Simulation summary

## Li₆O₆RbSb in R3̄m
DFT (r2SCAN) results
volume: 10.2 Å³/atom

## Ni7AlSn2As2 in I4/mmm
DFT (r2SCAN) results
volume: 15.1 Å³/atom

## As₄La₆P in Cmcm
r2SCAN+rVV10 results
volume: 30.0 Å³/atom

## hexachlorobenzene (C₆Cl₆)
r2SCAN+D4 results
volume: 19.0 Å³/atom

## α-Ga4GeO8 in C2/m
hybrid DFT (HSE06) results
volume: 10.9 Å³/atom
measured: volume = 10.84 Å³/atom (diffraction)

## AlMnSi₂ in P4/nmm, nonmagnetic calculation
DFT (r2SCAN) results
volume: 13.5 Å³/atom

## cubic Cs₂I₆Zr
MS0 results
volume: 47.2 Å³/atom

## MnIrPtAl in I-4m2
DFT (r2SCAN) results
volume: 14.1 Å³/atom

## C₆H₁₂N₂PdS₄ in P1̄, biaxial ε∥ = -3%, (100) plane
PET-OMat-S+D3(BJ) (machine-learned potential) results
remark: doubtful: it relaxed to a cell whose proportions differ from the given one's by over 8%
volume: 10.8 Å³/atom

## AuI₂Na₃ in I4/mmm
r2SCAN+D3(BJ) results
volume: 30.4 Å³/atom

## CuGeLa₃Se₇ in P6₃
PBE0 results
volume: 25.8 Å³/atom
measured: volume = 25.46 Å³/atom (diffraction)

## Ga₃IrSc₂ in P6₃/mmc
DFT (r2SCAN) results
volume: 16.6 Å³/atom

## Cu₄S₄Ti in I4̄2m
r2SCAN+rVV10 results
volume: 16.9 Å³/atom

## Ge0.5Ti0.5O2 in P42/mnm, random alloy
DFT (r2SCAN) results
volume: 9.9 Å³/atom

## BaBrClH in Pm, P = 2 GPa
DFT (r2SCAN) results
volume: 25.6 Å³/atom

## Cu₃Pd₄Pt in Pmmm
DFT (PBEsol) results
volume: 13.5 Å³/atom

## Li₄NbO₁₂Te₂Zr in P1
DFT (r2SCAN) results
volume: 10.7 Å³/atom

## GeLu₂MgO₆ in R3, biaxial ε∥ = +1.2%, (0001) plane
r2SCAN+SOC results
volume: 11.2 Å³/atom

## OSr₂Te in P4/nmm, P = 8 GPa
PET-OMAD-S+D3(BJ) (machine-learned potential) results
volume: 22.3 Å³/atom

## KSe₄TeTl in Cm
DFT-LDA results
volume: 27.5 Å³/atom

## NiTi2Mo7S18 in Cm
DFT (r2SCAN) results
volume: 18.5 Å³/atom

## ZnTiCl6 in Fm-3m
PET-MAD-S 1.6 (machine-learned potential) results
volume: 27.3 Å³/atom

## MnZnZr₂ in P4/mmm, P = 2.5 GPa
DFT-LDA results
volume: 15.9 Å³/atom

## F₇In₂Na in Cmmm
DFT (r2SCAN) results
volume: 14.6 Å³/atom

## BaAs2O4 in R-3m
rVV10 results
volume: 17.4 Å³/atom

## NaO₂Tb in I4₁/amd, biaxial ε∥ = -1%, (001) plane
HISS results
volume: 13.7 Å³/atom

## Hf₂S₂Se₄Zr in C2/m, biaxial ε∥ = -2%, (001) plane
r2SCAN+D3(BJ) results
volume: 23.8 Å³/atom

## AgCl₆Os in P4₂/m
DFT (r2SCAN) results
volume: 25.3 Å³/atom

## IrRhSn₄ in P4/mmm
BLYP results
volume: 23.7 Å³/atom

## ordered MgSe₀.₂₅Te₀.₇₅ in Cmmm
DFT (r2SCAN) results
volume: 24.9 Å³/atom

## As₄BiO₁₆Sc₃ in P2
hybrid DFT (HSE06) results
volume: 11.3 Å³/atom

## Au₄Ba₃Ga₂Mg₂ in P3̄m1
DFT (r2SCAN) results
volume: 28.2 Å³/atom